alpha-LiAlO2 (R-3m, No. 166) (temperature: 300, grain: 20) was studied in r²SCAN+rVV10, where its κph ∥ c (300 K, BTE, r2SCAN) equals 11.46 W/(m·K). When LiAlO2 (P41212) is measured, the thermal conductivity is 13.5 W/(m K) (300 K, experimental value quoted from Ortiz et al.).
HgCdTe2 (I-42d) (temperature: 300) was studied in r2SCAN meta-GGA, where its κph ∥ c (300 K, BTE, r2SCAN) equals 0.90 W/(m·K).
Within r²SCAN+rVV10, ScInTe3 (R3m) (temperature: 300, grain: 20) is found to have a κph ∥ c (300 K, BTE, r2SCAN) of 1.46 W/(m·K).
Within r²SCAN+rVV10, HfSe2 (P-3m1, No. 164) (temperature: 300) is found to have a κph ∥ c (300 K, BTE, r2SCAN) of 2.19 W/(m·K).